First-principles data

Li2AgVO4 [No. 121] by r²SCAN+rVV10 -> volume 11.6 Å³ per atom
alpha-beryllium sulfate, -2.4% biaxial strain in the (001) plane by DFT-LDA -> volume 10.9 Å³ per atom [measured: unstrained BeSO4 (I-4): volume 11.59 Å³/atom (diffraction)]